Calculated properties

Q: What does DFT (r2SCAN) give for ZnSc$_6$Te$_2$ [P$\bar{6}$2m] (remark: metallic, and in good metals electrons carry most of the heat)?
A: The K/μ is 1.53, the longitudinal elastic wave velocity (v$_l$) is 5.31 km/s, the transverse sound velocity is 3.14 km/s, the v$_m$ is 3.48 km/s, the characteristic Debye temperature Θ is 368 K and the theoretical minimum κ$_L$ is 0.81 W/(m·K).

Q: What does r²SCAN+rVV10 give for Cc Ga2S3(010) on R-3m CuInO2(11-20)?
A: The minimum distance across the interface d$_{min}$ is 1.90 angstrom.

Task: estimate the r²SCAN+rVV10 result for In$_2$TeS$_5$ [P3m1].
Answer: formation energy from the elements -0.43 eV/atom

Q: What does r²SCAN+rVV10 give for a Cr$_2$AlC(0001)/BaBr$_2$(001) junction?
A: The minimum distance across the interface d$_{min}$ is 2.58 angstrom and the interface dipole is 2.09 eV.

Experiment gives BiS2 (monoclinic high-pressure phase, C2/m) a band gap of 1.1 eV (powder, UV-Vis-NIR spectroscopy).
Task: estimate the hybrid DFT (HSE06) result for BiS2 [P21].
Answer: computed band-gap energy 1.52 eV

Q: What does r²SCAN+rVV10 give for Cu$_2$GeSiTe$_4$ [Fmm2]?
A: The B$_0$ is 44 GPa.

Task: estimate the r²SCAN+U shifted to the HSE06 gap result for Fe$_4$HoBaO$_7$ [P1].
Answer: index of refraction at 589 nm for light polarized 32° from the c-axis 2.14, principal refractive index at 589 nm (52° from b) 2.15 and n$_a$(589 nm) 2.53

Q: What does DFT (r2SCAN) give for TlGeSbO6 [P-31c]?
A: The average QTAIM atomic volume of Tl is 15.6 Å3, the average QTAIM atomic volume of Ge is 6.1 Å3, the average QTAIM atomic volume of Sb is 8.9 Å3 and the average QTAIM atomic volume of O is 12.8 Å3.

Q: What does r²SCAN+rVV10 give for PbRbCsSe$_2$ [C2/m]?
A: The NN Pb–Se separation is 2.69 angstrom, the NN Rb–Se separation is 3.30 angstrom and the NN Cs–Se separation is 3.48 angstrom.

Task: estimate the DFT (r2SCAN) result for Au$_7$Pt$_5$Sr [Imm2].
Answer: strontium electric field gradient (V$_{zz}$) 1.45 ×10²¹ V/m², EFG asymmetry parameter η at the Sr site 0.12, size of the Sr NMR quadrupolar coupling C$_Q$ 10.7 MHz and highest-frequency Sr NQR line 1.78 MHz

Task: estimate the DFT (r2SCAN) result for AuPdNb$_6$ [Cmmm].
Answer: density of states at the Fermi level with spin-orbit coupling 0.89 per eV per atom

Task: estimate the DFT (r2SCAN) result for Ag6Si2O7 [P2/c].
Answer: electron DOS mass m$_{de}$ 0.56 m0, effective density of states in the conduction band at 300 K 1e+19 cm⁻³, gap to the next-higher conduction band 1.34 eV, effective mass of a hole (m*$_h$) 4.7 m0, DOS effective mass m*$_{DOS}$ (holes) 6.3 m0 and valence band effective density of states N$_v$ at 300 K 4e+20 cm⁻³